r2SCAN+rVV10 gives C20H18F4N2NiO6 in P-1 a Bader volume averaged over N sites of 13.1 Å³, a Bader volume averaged over H sites of 5.6 Å³, a Bader volume averaged over Ni sites of 9.1 Å³, a Bader volume averaged over C sites of 9.4 Å³, a Bader volume averaged over O sites of 15.5 Å³ and a Bader volume averaged over F sites of 15.8 Å³.
PBEsol+D3(BJ) predicts that cubic Ca2NF in Fd-3m, No. 227 has an electron effective mass m* of 0.40 m₀.
MACE-MPA-0 (machine-learned potential) gives orthorhombic Ge2N2O in Cmc21, No. 36 (uniaxial strain ∥ [010]: +3%) an energy relative to the unstrained structure of 4.213 meV/atom and a uniaxial stress (tension positive) of 3.254 GPa.
r2SCAN gives amorphous Ta0.6Zr0.4O2.3 on 4H-SiC (remark: a learned potential made the glass) a ρ (insulator) of 6.409 g/cm³ and an ε_inf (insulator) of 4.076.
r2SCAN gives orthorhombic Ta3V3B4 in Amm2, No. 38 a bulk modulus of 273 GPa.
r2SCAN gives the (001) surface plane of orthorhombic TiW in Pmmn, No. 59 (TiW-terminated, with W beneath) a vacuum work function of 4.69 eV.
r2SCAN+rVV10 gives the (10-14) surface of ScInTe2 in R-3m a γ_surf of 0.41 J/m².
r2SCAN+rVV10 gives triclinic C6H6AgN3O5 in P-1, No. 2 a volume of 9.4 Å³ per atom. As measured, it has a volume of 9.90 Å³/atom (173 K, diffraction).
r2SCAN+rVV10 with HSE06 band edges gives BaF2 (111)/hexagonal CdS (0001)A, coincidence cell 2 a band offset VBM(BaF2) − VBM(CdS) of -4.16 eV and a band offset CBM(BaF2) − CBM(CdS) of 2.49 eV.
r2SCAN predicts that orthorhombic Li4Ba3As4 in Immm, No. 71 has a lattice thermal conductivity along the most conductive direction at 300 K (BTE, r2SCAN) of 1.91 W/(m·K).
r2SCAN predicts that rhombohedral TlCeSe2 in R-3m, No. 166 has a crystal density of 6.58 g/cm³, a signed distance to the hull of all other phases (positive above) of -35 meV/atom and a cohesive energy Ec of 4.39 eV atom⁻¹.
HSE06 predicts that the (110) surface plane of monoclinic AgBi3O6 in P2/m, No. 10 (O-terminated, with O and O beneath, from the bulk band edges) has a surface ionization energy of 6.29 eV.
r2SCAN predicts that monoclinic In4SnO8 in C2/m, No. 12 has a volume of 14.4 Å³ per atom.
r2SCAN shifted to the HSE06 gap gives monoclinic CaMgNbO4F in C2/c, No. 15 a n(589 nm) at 11° from the a axis of 1.82, a n at 589 nm along the indicatrix axis 37° from the crystallographic c axis of 1.83 and a RI at 589 nm (along b) of 1.85.
r2SCAN + SOC gives hole-type charge carriers in rhombohedral Ba2LuBiO6 in R-3, No. 148 a maximum power factor per unit relaxation time (PF/τ) at 300 K of 40 ×10¹⁰ W/(m K² s), a maximum power factor per unit relaxation time (PF/τ) at 600 K of 59 ×10¹⁰ W/(m K² s) and a maximum power factor per unit relaxation time (PF/τ) at 900 K of 59 ×10¹⁰ W/(m K² s).
r2SCAN gives tetragonal Mo31Rh5Al4 in P4/nmm, No. 129 a G of 115 GPa and an elastic modulus of 300 GPa.
r2SCAN+rVV10 predicts that Pu2BrCl8 in P-1 has a ΔHf of -1.80 eV atom⁻¹.
PBEsol gives cubic SrAg5 in F-43m, No. 216 (using the CaAg5 cell parameters) a D(E) averaged from about 0.2 eV below to about 0.2 eV above EF of 0.501 states/eV per atom.
r2SCAN with HSE06 band edges gives an Al dopant on a Sn site (Al(Sn)) in monoclinic Ba2Sn3O8 in C2/m, No. 12 (Wyckoff site 2a, x = 0, y = 0, z = 0) an acceptor ionization energy (0/−1) of 1.80 eV and a (0/−1) CTL below the CBM of 2.06 eV.
r2SCAN+U gives orthorhombic Cs2CuO2 in Immm, No. 71 a crystal density of 4.58 g/cm³ and a signed distance to the hull of all other phases (positive above) of 56 meV/atom.
PBE0 gives orthorhombic Na3PuO4 in Fmmm, No. 69 ((001) in-plane biaxial strain of +2.4%) a magnetic moment per atom of 0.38 Bohr magnetons per atom.
r2SCAN gives trigonal La2Y3LuO9 in P3m1, No. 156 ((10-10) in-plane biaxial strain of +1.6%) a calculated band gap Eg of 4.49 eV.
r2SCAN predicts that 2H-AgGaO2 in P63/mmc (at 300 K) has a phonon thermal conductivity of 23 W/(m·K), a κL (isotopically pure) of 24 W/(m·K), a phonon thermal conductivity κph in grains of size 100 nm of 15 W/(m·K), a thermal diffusivity of the lattice of 8.5 mm²/s, a CV of 2.75 MJ/(m³ K) and a heat-capacity-weighted anharmonic linewidth (% of frequency) of 1.5.
r2SCAN+U gives orthorhombic CrNbO4 in Pbcn, No. 60 an E above hull of 0.0 meV/atom and a crystal density of 5.37 g/cm³.